Be has no positive electron affinity: its atomic anion is unbound.

What is the electron affinity of Mg? It is zero or negative, since the atom doesn't bind an extra electron.

The electron affinity of Cr is 0.68 eV.

What is the electron affinity of Kr? It is zero or negative, since the atom doesn't bind an extra electron.

The electron affinity of Co is 0.66 eV.

Tables give the electron affinity of Li as 0.62 eV.